TASK run on orthorhombic K₂NaI₂Br (space group Immm, orthorhombic) finished: computed minimum direct band gap = 7.184 eV
PET-MAD-S 1.6 (machine-learned potential) run on Ca3Ag2Ga (space group Cmmm) finished: Hill-averaged shear modulus GH = 22.53 GPa, E_VRH = 57.57 GPa, Poisson's ratio from the Hill-averaged bulk and shear moduli = 0.278, longitudinal sound velocity vl (polycrystalline) = 4.008 km/s, aggregate shear-wave velocity VS = 2.224 km/s, ΘD (elastic) = 253.4 K
HSE06 + SOC run on pyrite-type NiAs₂, holes finished: S (300 K, doping 1e+18 cm⁻³) = 32 uV/K, S (300 K, doping 1e+19 cm⁻³) = 32 uV/K, S (300 K, doping 1e+20 cm⁻³) = 33 uV/K, S (300 K, doping 1e+21 cm⁻³) = 30 uV/K
PBEsol run on triclinic CdScAlSe₃Te (space group P1, triclinic) finished: lowest optical phonon frequency at Γ (imaginary shown as negative) = 46.28 cm-1, mean electronic dielectric constant ε∞ = 7.256, isotropically averaged refractive index n(λ → ∞) = 2.694
r2SCAN run on monoclinic SrTcO₄F (space group C2/m, monoclinic) finished: me* (18° from [10−1]) = 3.1 m0, me* along [101] = 4.0 m0, electron effective mass me* along the b direction = 4.1 m0
HSE06 + SOC run on high-temperature monoclinic BiPO₄, n-type carriers finished: S (900 K, doping 1e+18 cm⁻³) = -793 uV/K, S (900 K, doping 1e+19 cm⁻³) = -595 uV/K, S (900 K, doping 1e+20 cm⁻³) = -397 uV/K, S (900 K, doping 1e+21 cm⁻³) = -200 uV/K
LDA run on Heusler VNi₂Al finished: density of states within about 0.2 eV of the Fermi energy = 0.933 states/eV per atom, average electron speed at the Fermi level = 2.377 10⁵ m/s, Hill-averaged shear modulus GH = 66.90 GPa, E_VRH = 182.1 GPa, elastic modulus C11 = 250.2 GPa, elastic modulus C12 = 202.4 GPa
r2SCAN run on tetragonal PtVO₄ (space group I4₁md, tetragonal), at 300 K finished: ω at 50% κph accumulation = 79 cm-1, ω at 90% κph accumulation = 172 cm-1
PBEsol run on Pt2PdGa (space group Fmmm) finished: electrical resistivity at 300 K = 21.8 micro-ohm cm
r2SCAN+rVV10 with HSE06 band edges run on wurtz-kesterite Ag₂CdSnS₄, Sn antisite on the Cd site (Sn_Cd) (remark: further charges may be stable) finished: ZPL for capture of a valence-band hole (initial charge state +1) = 0.80 eV, relaxation energy E_rel (hole capture, initial charge +1) = 0.56 eV, mean phonon energy of the q → q + 1 hole-capture transition with q = +1 = 28 meV, Huang–Rhys factor (lower bound) for hole capture in the +1 charge state = 19.8, classical hole capture barrier (q = +1) = 0.03 eV
r2SCAN run on orthorhombic Hf₂PdZnGe₂ (space group Pmc2₁, orthorhombic) finished: spectral reflectance R(λ) at 450 nm = 44 %, spectral reflectance R(λ) at 550 nm = 50 %, spectral reflectance R(λ) at 633 nm = 52 %, spectral reflectance R(λ) at 650 nm = 52 %
HSE06 run on orthorhombic CsLuZnS₃ (space group Cmcm, orthorhombic) finished: computed Eg^dir = 3.74 eV
r2SCAN+rVV10 run on tetragonal ordered ZrGe₀.₅Si₀.₅Te (space group P-4m2, tetragonal) finished: density of states at the Fermi level = 0.19 per eV per atom
r2SCAN run on tetragonal Y₆CuAl₂ (space group P4₂/mnm, tetragonal) finished: avg. Bader vol. (Y) = 21.7 Å^3, avg. Bader vol. (Cu) = 27.0 Å^3, avg. Bader vol. (Al) = 39.8 Å^3
r2SCAN+rVV10 run on Rb2SiS3 (space group C2/m) finished: avg. on-site spring constant k of Rb = 30 N/m, avg. on-site spring constant k of Si = 309 N/m, avg. on-site spring constant k of S = 135 N/m
r2SCAN run on tetragonal ordered Hf₀.₅Ti₀.₅NiCuAl (space group P-4m2, tetragonal) finished: density of states at the Fermi level = 0.44 per eV per atom
r2SCAN run on YMg2Al9 (space group R-3m) finished: Y 4d projected DOS at the Fermi level (states/eV per Y atom) = 0.83, Al 3p projected DOS at the Fermi level (states/eV per Al atom) = 0.29
r2SCAN run on trigonal ordered Zr₀.₇₅Ti₀.₂₅As (space group P3m1, trigonal) finished: formation energy = -1.26 eV atom⁻¹
r2SCAN+rVV10 with HSE06 band edges run on orthorhombic Bi₂Se₃ (space group Pnma, orthorhombic), native Se interstitial (Seᵢ) (remark: further charges may be stable) finished: ZPL for capture of a valence-band hole (initial charge state -2) = 0.84 eV, relaxation energy E_rel (hole capture, initial charge -2) = 0.38 eV, mean phonon energy of the q → q + 1 hole-capture transition with q = -2 = 14 meV, Huang–Rhys factor (lower bound) for hole capture in the -2 charge state = 27.4, classical hole capture barrier (q = -2) = 0.13 eV, emission peak energy for radiative hole capture in charge state -2 = 0.46 eV
HSE06 + SOC run on CuPtAsS2 (space group Cmc21) finished: intrinsic S at 300 K = -130 uV/K, intrinsic S at 600 K = -58 uV/K, intrinsic S at 900 K = -34 uV/K
OFR2 run on SrCd6As2 (space group P4/mmm), at 3 GPa finished: computed band gap = 0.00 eV
r2SCAN + SOC run on monoclinic Cu₂HgSiSe₃S (space group Cm, monoclinic) (remark: The undoped crystal's own electrons and holes change the coefficient by 10 μV/K or more up to 10¹⁹ per cm³ at 600 K and up to 10²⁰ at 900 K, and the second set's often at heavier doping and lower temperature too. Those values, of which some even have their sign reversed, hang on the gap, and on giving electrons and holes the same relaxation time. r2SCAN usually makes a gap too narrow. HSE06 gives these bands a gap of 1.05 eV) finished: intrinsic S at 300 K = -416 uV/K, intrinsic S at 600 K = -202 uV/K, intrinsic S at 900 K = -149 uV/K
r2SCAN run on hexagonal MnPdGe (space group P-62m, hexagonal) finished: mean atomic volume = 15.4 Å³/atom [measured: volume 15.17 Å³/atom (diffraction)]
r2SCAN+rVV10 run on triclinic AuNbF₁₀ (space group P-1, triclinic) finished: nearest-neighbour Nb–F distance = 1.81 Å, nearest-neighbour Au–F distance = 1.87 Å